- Ba2STe (#166): MS2 average volume per atom 37.7 A^3/atom
- Sr2ZrBiO6 (#14): r2SCAN meta-GGA average volume per atom 14.8 A^3/atom
- corundum-type In2O3 (#167): WC average volume per atom 13.0 A^3/atom; vs experiment: volume 12.61 Å³/atom (diffraction)
- Pd4AgGa (#65): r2SCAN meta-GGA average volume per atom 15.1 A^3/atom
- La2TeO6 (#19): r2SCAN meta-GGA average volume per atom 15.1 A^3/atom
- LiZrRuBi (#216): PET-OMAD-S (machine-learned potential) average volume per atom 17.2 A^3/atom
- Sc8Hf2Zr (#2): PET-OMat-S (machine-learned potential) average volume per atom 23.9 A^3/atom
- FeP3N6 (#1): r2SCAN+rVV10 average volume per atom 11.5 A^3/atom
- tausonite (SrTiO3), -1.2% (111) biaxial strain: DFT (PBEsol) average volume per atom 11.6 A^3/atom; vs experiment: unstrained SrTiO3 (Pm-3m): volume 11.85 Å³/atom (diffraction)
- Ba2SnTe5 (#62): r2SCAN+rVV10 average volume per atom 36.6 A^3/atom; vs experiment: Ba2SnTe5 (P21/c): volume 36.63 Å³/atom (293 K, diffraction)
- Rb3CeBi2S6 (#12): r2SCAN+rVV10 average volume per atom 28.8 A^3/atom
- Mg4Cd2TeSe5 (#1): r2SCAN meta-GGA average volume per atom 28.2 A^3/atom